formula & space group & case & functional & remark & result & lab value \\
\hline
Ag$_3$Pt$_5$ & Amm2 & constrained to the Ag$_3$Au$_5$ lattice & MACE-MPA-0 (machine-learned potential) & - & lowest optical phonon at the zone centre (negative if imaginary) 34.19 cm⁻¹ & - \\
BaMg$_2$AuSi & I4mm & - & PBEsol & - & bulk modulus 55 GPa & - \\
H interstitial at the Mo(110)/4H-SiC(0001) interface & - & 1.22×10¹⁴/cm² & r2SCAN & a lone dopant may differ; an idealized interface; this method failed its lab check on Si and Ge & shift of the electron barrier (doped less clean) 0.02 eV & - \\
MnFe8Pd2Ni & Pmm2 & +2.4% uniaxial strain along [001] & r2SCAN & - & theoretical band gap 0.00 eV & - \\
SiTe$_2$ & I$\bar{4}$2d & - & r2SCAN & signs depend on the cell's orientation & second-harmonic coefficient (d14) 70.3 pm/V & - \\
LaYCoCu & Amm2 & - & r2SCAN & - & plasma frequency 3.36 eV; rms Fermi velocity 4.09 ×10⁵ m/s; resistivity times mean free path 18.9 ×10⁻¹⁶ Ω m²; lowest plasma frequency 2.45 eV; highest plasma frequency 3.94 eV; resistivity times mean free path along best axis 13.8 ×10⁻¹⁶ Ω m² & - \\
CuNi$_2$PtO$_5$ & P2/m & - & r²SCAN+U & - & volume 10.7 Å³/atom & - \\
Sm$_5$Ru$_2$ & C2/c & - & r2SCAN & - & resistivity times mean free path along worst axis 33.8 ×10⁻¹⁶ Ω m² & - \\
MgCdSe2 & Pmc21 & holes & r²SCAN + spin-orbit coupling & - & Seebeck coefficient at 600 K (doping 1e+18 per cm³) 656 μV/K; Seebeck coefficient at 600 K (doping 1e+19 per cm³) 458 μV/K; Seebeck coefficient at 600 K (doping 1e+20 per cm³) 265 μV/K; Seebeck coefficient at 600 K (doping 1e+21 per cm³) 104 μV/K & - \\
Sb$_2$AsS$_2$ & C2/m & V$_{S}^{×}$, under S-rich conditions, 4i site with fractional coordinates 0.4, 0, 0.07 & r²SCAN+rVV10 & - & unrelaxed formation energy 1.97 eV; change of net moment 0.0 μB & - \\
Be(NH3)2F2 & P21/c & - & HSE06 & - & theoretical least direct gap 8.15 eV; theoretical band gap with spin-orbit coupling 8.15 eV & - \\
SrAl$_2$Te$_2$Se$_2$ & Pnc2 & - & MACE-MPA-0+D3(BJ) (machine-learned potential) & - & transverse speed of sound in a polycrystal 2.041 km/s; elastic Debye temperature 218.5 K & - \\
NiAs-type MgS & - & - & HSE06 & - & theoretical band gap 4.46 eV & - \\
Ag$_2$MnF$_6$ & P4$_2$/mnm & - & r²SCAN+U & - & energy above hull 0.0 meV/atom; density 4.86 g/cm³ & - \\
thulium rhodium carbide (TmRh3C) & Pm-3m & holes & HSE06 & - & Seebeck coefficient at 600 K (doping 1e+18 per cm³) -5 μV/K; Seebeck coefficient at 600 K (doping 1e+19 per cm³) -5 μV/K; Seebeck coefficient at 600 K (doping 1e+20 per cm³) -1 μV/K; Seebeck coefficient at 600 K (doping 1e+21 per cm³) 62 μV/K & - \\
Ba$_2$Pd$_6$InAl & C2/m & - & r2SCAN & - & reflectance (450 nm) 54 %; reflectance (550 nm) 53 %; reflectance (633 nm) 51 %; reflectance (650 nm) 50 % & - \\
Nb2Pd & P4/nmm & - & r2SCAN & - & electrons per atom (filled shells, Nb 4d) 4.2; band centre from the Fermi level (filled shells, Nb 4d) -2.00 eV; electrons per atom (filled shells, Pd 4d) 9.2; band centre from the Fermi level (filled shells, Pd 4d) -3.57 eV & - \\
triclinic OsLa$_{6}$I$_{10}$(010) & P$\bar{1}$, No. 2 & top layer I, then I and LaI & r²SCAN+rVV10 & - & surface energy 0.16 J/m2 & - \\
Ba$_2$MgBiAs & Cmc2$_1$ & at T = 600 K & r²SCAN+rVV10 & - & lattice thermal conductivity 0.98 W/(m K); isotopically pure lattice thermal conductivity 0.98 W/(m K); lattice thermal conductivity in 100 nm grains 0.78 W/(m K); lattice thermal diffusivity 0.86 mm²/s; isochoric heat capacity 1.14 MJ/(m³ K); heat capacity weighted anharmonic linewidth percent of frequency 3.4 & - \\
Sr$_2$HgF$_6$ & Immm & - & r²SCAN shifted to the HSE06 gap & - & onset of direct absorption at 1 per μm 5.94 eV; theoretical onset above band gap 0.90 eV; onset of direct absorption at 10 per μm 6.16 eV; direct absorption at 589 nm 0.00 per μm; efficiency of an ideal solar cell 0.5 μm thick by direct absorption 0.0 % & - \\
Mg$_5$CrAs$_4$ & Pm & - & r²SCAN+rVV10 & - & volume 20.6 Å³/atom & - \\
Ho$_5$Ni$_2$Sb & I4/mcm & - & r2SCAN & - & interband ε2 (3 eV) 11; interband ε2 (5 eV) 7.2 & - \\
AuCu$_3$ deposited on 6H-SiC(0001) & - & - & r2SCAN & - & interface energy 1.65 J/m² & - \\
V$_2$S & P4/nmm & - & r²SCAN+rVV10 & - & theoretical layer band gap 0.00 eV & - \\
BeI2 & I41/acd & - & HSE06+D3 & - & theoretical band gap 4.70 eV & - \\
Cu$_2$ZnSiTeSe$_3$(221) & Cm & - & band alignment (HSE06, as a correction to r²SCAN+rVV10) & a learned potential puts a cut that couldn't be used 0.08 J/m² lower & margin for making hydrogen at pH 7 by HSE06 -0.10 eV; margin for making oxygen at pH 7 by HSE06 0.25 eV; limiting margin for splitting neutral water by HSE06 at the most stable face -0.10 eV & - \\
NaSi$_6$ & Cmcm & - & r2SCAN & - & bulk modulus 82 GPa & bulk modulus 87 GPa (powder, synchrotron X-ray diffraction in a diamond anvil cell) \\
YCr2Fe2 & I4/mmm & - & r2SCAN & metallic, and in good metals electrons carry most of the heat & bulk over shear modulus 1.35; longitudinal sound speed 4.76 km/s; transverse sound speed 2.90 km/s; mean sound speed 3.21 km/s; Debye temperature 378 K; minimum lattice thermal conductivity 0.92 W/(m K) & - \\
V$_2$WMo & F$\bar{4}$3m & - & r2SCAN & - & interband ε2 (0.5 eV) 50; interband ε2 (0.75 eV) 33; interband ε2 (1 eV) 28; interband ε2 (1.25 eV) 29; interband ε2 (1.5 eV) 29; interband ε2 (2 eV) 27 & - \\
KMnClF$_2$ & P4/mmm & - & r²SCAN+U & - & magnetic moment 0.00 μB/atom & - \\
ZnWO$_4$ & P2$_1$/c & - & r2SCAN & - & energy above hull 105 meV/atom; cohesive energy 5.50 eV/atom; density 7.80 g/cm³; formation energy with spin-orbit coupling -2.027 eV/atom & ZnWO4 (monoclinic, P2/c): formation enthalpy -2.1262 eV/atom (298 K); ZnWO4 (sanmartinite (wolframite type), P2/c): density 7.872 g/cm³ (298 K, X-ray density, X-ray diffraction) \\
Sr$_2$Ni$_2$AsP & P$\bar{6}$m2 & - & r2SCAN & - & unscreened plasma energy of free electrons 4.23 eV; least unscreened plasma energy over polarisations 0.63 eV; lowest plasmon 14.12 eV; sunlight absorbed by an opaque piece 49 %; width of hyperbolic range 0.92 eV & - \\